| Compound | Space group | Case | Method | Remark | Result | measured |
|---|---|---|---|---|---|---|
| monoclinic Mg2C3(010) slab | C2/m, no. 12 | thickness t = 14.0 Å | DFT (LDA) | doubtful: it includes the strain energy of another functional's geometry | surface energy σ 0.90 J/m2 | - |
| LaMg3Co | P21/m | - | DFT-r2SCAN | - | energy width ΔE of the hyperbolic window 0.00 eV; mean imaginary dielectric constant ε₂ due to interband transitions at wavelengths of 800 to 2500 nm 50 | - |
| tetragonal Al2ZnW | I-4m2, no. 119 | at 10 GPa | DFT-r2SCAN | - | lattice parameter a 3.637 Å; c-axis length 8.294 Å; density 9.178 g/cm³; mean NN distance 2.572 Å; shortest Zn nearest-neighbour distance 2.572 Å; longest Zn bond length in the first coordination shell 2.758 Å | - |
| Ta4VGe3 | I4/mcm | - | DFT-r2SCAN | - | plasma frequency 2.11 eV; rms band velocity at the Fermi level 2.70 ×10⁵ m/s; bulk resistivity × electron mean free path 35.5 ×10⁻¹⁶ Ω m²; plasma frequency along the direction where it is lowest 1.95 eV; maximum Drude plasma frequency 2.40 eV; resistivity scaling figure of merit ρλ for the best axis 31.7 ×10⁻¹⁶ Ω m² | - |
| Al2O3 (0001) (R-3c) covered by RbHoSe2 (10-14) (R-3m) | - | - | r²SCAN+rVV10 with HSE06 band edges | 4f levels left out | valence-band edge of RbHoSe2 above that of Al2O3 2.51 eV; conduction-band edge of RbHoSe2 above that of Al2O3 -3.12 eV | - |
| monoclinic C14H16N14Zn | C2/m, no. 12 | - | DFT-HSE06 | - | computed band-gap energy 4.78 eV | - |
| Fm-3m Ir(111) on P21212 Pd7Se4(010) | - | - | r²SCAN+rVV10 | - | work of interfacial separation 2.82 J/m2; minimum atom–atom distance between film and substrate 2.46 Å; contact potential difference Φ(Ir) − Φ(Pd7Se4) 0.540 eV | - |
| HfS2 | R-3m | at 0.5 GPa | vdW-DF2 | without LO-TO splitting | highest-frequency Γ mode without LO–TO splitting 316 1/cm | HfS2 (P-3m1) at ambient pressure: highest zone-centre phonon = 338 cm⁻¹ (Raman at room temperature) |
| Pm-3m HfRu(110) on F-43m CdTe(110) | - | - | r²SCAN+rVV10 | this method failed a lab check: work of separation | work of interfacial separation 1.83 J/m2 | - |
| tetragonal Al2AgPd | P4/mmm, no. 123 | - | DFT-PBEsol | - | lowest zone-center optical phonon frequency (negative if imaginary) 83.33 1/cm | - |
| monoclinic Bi2EuK3S6 | C2/m, no. 12 | - | DFT-PBEsol | without LO-TO splitting | highest-frequency Γ mode without LO–TO splitting 239 1/cm | - |
| K2(O2)F2 | P21/c | - | DFT-r2SCAN | - | saturation magnetization 0.20 T | - |
| TaPt | P4/nmm | - | DFT-PBEsol | - | volume 16.4 Å³/atom | - |
| monoclinic HfK2Ge2O7 | C2/c, no. 15 | - | DFT-r2SCAN | - | E_hull 0.0 meV per atom; cohesive energy of the solid 5.42 eV per atom; density 4.96 g/cm³; E_form (SOC) -2.445 eV per atom | - |
| orthorhombic Ti2La2O7 | Cmc2_1, no. 36 | - | DFT-r2SCAN | - | highest longitudinal piezoelectric constant e 5.26 C m⁻²; effective d33 along the optimum direction 43.5 pC/N; maximum shear piezoelectric response d_shear 47.1 pC/N; magnitude of the piezoelectric charge constant under hydrostatic pressure 24.5 pC/N; piezoelectric voltage constant g33 maximized over crystal orientation 70.0 mV m/N; maximum k_t² 26.6 % | - |
| trigonal Na2K3RbAs2 | P3m1, no. 156 | - | DFT-PBEsol | - | formation energy -0.36 eV per atom | - |
| orthorhombic W2O11P2 | Pnma, no. 62 | F at the O position, 4c site (0.49, 0.25, 0.11) | DD-RSH-CAM | further charges may be stable | ε(1+/0) − Ev 4.09 eV; Ec − ε(1+/0) 1.65 eV | - |
| Zr5Ge2Bi2 | Cmce | - | r²SCAN+rVV10 | - | compression modulus 109 GPa | - |
| tetragonal CuAl2W | P4/mmm, no. 123 | in the WPt2Cu lattice | SG4 | doubtful | mean magnitude of the group velocity on the Fermi surface 5.381 10⁵ m/s | - |
| monoclinic InCa2SbO6 | C2/m, no. 12 | - | MACE-MPA-0 (machine-learned potential) | - | lowest zone-center optical phonon frequency (negative if imaginary) 47.92 1/cm | - |
| LiH2At | Cmcm | - | r²SCAN+rVV10 | - | CBM effective mass 0.50 m_e | - |
| cubic PtCaSi | P2_13, no. 198 | - | HSE06 + spin-orbit coupling | - | intrinsic carrier concentration at room temperature 1.3e+21 cm⁻³; intrinsic carrier concentration at 600 K 1.3e+21 cm⁻³; intrinsic carrier concentration at 900 K 1.3e+21 cm⁻³ | - |
| WCrIr6 | P4/mmm | - | DFT-r2SCAN | - | resistivity–mean free path product along the worst axis 9.40 ×10⁻¹⁶ Ω m²; transport spin polarization Pt 17 % | - |
| monoclinic In4Zr2Sc3 | C2/m, no. 12 | - | DFT-r2SCAN | - | second-order elastic constant C44 51.5 GPa; second-order elastic constant C55 36.6 GPa; second-order elastic constant C66 66.4 GPa; second-order elastic constant C15 31.6 GPa; second-order elastic constant C25 -18.5 GPa; second-order elastic constant C35 -7.3 GPa | - |